DFT results

crystal & space group & case & theory & remark & result & lab value \\
\hline
ceria (CeO$_{2}$) & Fm-3m & - & rev-vdW-DF2 & - & Voigt–Reuss–Hill shear modulus 65.45 GPa; Young's modulus (Voigt–Reuss–Hill average) 174.2 GPa; C$_{11}$ 322.6 GPa; C$_{12}$ 96.30 GPa; C$_{44}$ 44.60 GPa; Poisson's ratio from the Hill-averaged bulk and shear moduli 0.331 & shear modulus = 82.7 GPa (cubic fluorite, ceramic, ultrasonic shear sound speed and XRD density), Young's modulus = 200 GPa (ceramic, 297 K), C11 = 403 GPa (fluorite, single crystal, 298 K), C12 = 105 GPa (fluorite, single crystal, 298 K), C44 = 60 GPa (Brillouin scattering), Poisson's ratio = 0.311 (cubic) \\
Y (0001)/C (110) (diamond structure) stack & - & - & r2SCAN+rVV10 with HSE06 band edges & - & Φ$_{Bn}$ 4.15 eV & - \\
CoAsO$_{2}$Cl & P2$_{1}$/m & - & r2SCAN+U & - & average electron effective mass 30.00 m_0 & - \\
ordered AlP$_{0.625}$Sb$_{0.375}$ & Amm2 & Ge substituting for P (Ge$_{P}$) (site 1 of 4), substitution level 1/20 & r2SCAN+SOC & doubtful: it includes the strain energy of another functional's geometry & substitutional energy 1.81 eV & - \\
Sr2NiPtO6 & C2/m & - & r2SCAN+U & - & N(E$_{F}$) with SOC 0.37 per eV per atom & - \\
Ba$_{2}$CrOsO$_{6}$ & Fm-3m & - & r²SCAN & - & shear modulus G 107 GPa; Young's modulus 266 GPa & - \\
La$_{6}$NiAu$_{2}$ & P2$_{1}$/c & - & r²SCAN & - & ΔH$_{f}$ -0.45 eV atom⁻¹ & - \\
Pd$_{2}$PtZn$_{3}$ & P4/mmm & - & r²SCAN & - & L* (CIELAB colour) 80; a* value 0.00; b* 7; CIELAB chroma C* 7 & - \\
BaAu$_{3}$Al$_{2}$ & Cmcm & - & r²SCAN & - & electric field gradient V$_{zz}$ at Ba -6.59 ×10²¹ V/m²; quadrupole asymmetry parameter for barium 0.51; abs(C$_{Q}$) for Ba 37.6 MHz; highest ν$_{NQR}$(Ba) 19.6 MHz; electric field gradient V$_{zz}$ at Al 0.96 ×10²¹ V/m²; quadrupole asymmetry parameter for aluminum 0.68 & - \\
Sc$_{11}$Ni$_{8}$Bi$_{11}$ & C2 & - & r2SCAN+rVV10 & - & shear modulus G 51 GPa; Young's modulus 128 GPa & - \\
CsCl-type LuPd & Pm-3m & - & HSE06 & - & unit-cell parameter a 3.442 Å & a = 3.415 Å (CsCl type) \\
K$_{2}$UOSe$_{3}$ & Immm & - & HSE06 & - & calculated bandgap 1.21 eV & - \\